With r2SCAN, we obtain for tetragonal Sr2Pt3ZnGe4 (P-4m2, tetragonal) an ε_2^inter(0.5 eV) of 67, an ε_2^inter(0.75 eV) of 37, an ε_2^inter(1 eV) of 26, an ε_2^inter(1.25 eV) of 18, an ε_2^inter(1.5 eV) of 17 and an ε_2^inter(2 eV) of 13.

With r2SCAN+DMFT at 600 K with a fixed double counting, we obtain for tetragonal CoS (P4/nmm) (double counting: fixed, bands: r2scan, kelvin: 600) a proportion of states on the magnetic ions at the poorer edge of the DMFT band gap, defined as 0 if the gap is absent or set by a broad band of 0.00 %.

Calculations on the (001) surface plane of orthorhombic Sc4AlN3 (Pmmn, orthorhombic) with r2SCAN yield a work function Φ of 2.74 eV.

Calculations on monoclinic MnO(SO4) (C2/c, monoclinic) with r2SCAN+U yield a magnetic ordering temperature in the mean-field approximation of 295 K, a θ_CW of -313 K, a magnon bandwidth W of 49 meV, a maximum magnon velocity of 24 km s⁻¹ and a minimum spin-wave velocity of 1.7 km s⁻¹.

Calculations on hexagonal GdCuAl (P-62m, hexagonal) with r2SCAN yield a real permittivity ε′ at 633 nm of -0.80 and an optical dielectric constant (imaginary part, 633 nm) of 22.

Calculations on rhombohedral Nb7Ir6 (R-3m, rhombohedral) with r2SCAN yield a lightness (L*) of 82, a color coordinate a* of 2, a colour coordinate b* of 1 and a C* of 2.

With r2SCAN, we obtain for orthorhombic Zr2CoP (Amm2, orthorhombic) a main component V_zz of the EFG tensor at Co of 1.12 ×10²¹ V/m², a Co quadrupolar asymmetry parameter η_Q of 0.63, a Co quadrupolar coupling magnitude of 11.4 MHz, a highest Co NQR frequency of 2.34 MHz, a main component V_zz of the EFG tensor at P of -1.16 ×10²¹ V/m² and a P quadrupolar asymmetry parameter η_Q of 0.64.

Calculations on the (100) surface of CdV4O11 (C2/m) with r2SCAN yield a surface energy γ of 0.51 J m⁻².

Calculations on orthorhombic BaCuIn4 (Cmcm, orthorhombic) with r2SCAN yield an ε_2^inter(3 eV) of 10 and an ε_2^inter(5 eV) of 4.3.

With r2SCAN+rVV10 shifted to the HSE06 gap, we obtain for monoclinic RbAlP2Se7 (C2, monoclinic) a static refractive index n(0) of 2.46, a high-frequency dielectric constant ε_∞ of 6.06, an index of refraction n for 589 nm light of 2.70, an optical anisotropy Δn in the long-wavelength limit of 0.218, an optical birefringence at 589 nm of 0.357 and a photon energy hν at the 1 per micron onset of direct absorption of 2.42 eV.

Measurements on AgCl (Fm-3m) find an electronic permittivity of 4. Calculations on rock-salt AgCl (Fm-3m) with BLYP yield a high-frequency dielectric constant ε_∞ of 4.71.

Calculations on free carriers (electrons) in LiNbO3-type MgTiO3 with HSE06 + spin-orbit coupling yield a Seebeck coefficient at 900 K and a carrier concentration of 1e+18 cm⁻³ of -874 μV/K, a Seebeck coefficient at 900 K and a carrier concentration of 1e+19 cm⁻³ of -676 μV/K, a Seebeck coefficient at 900 K and a carrier concentration of 1e+20 cm⁻³ of -477 μV/K and a Seebeck coefficient at 900 K and a carrier concentration of 1e+21 cm⁻³ of -279 μV/K.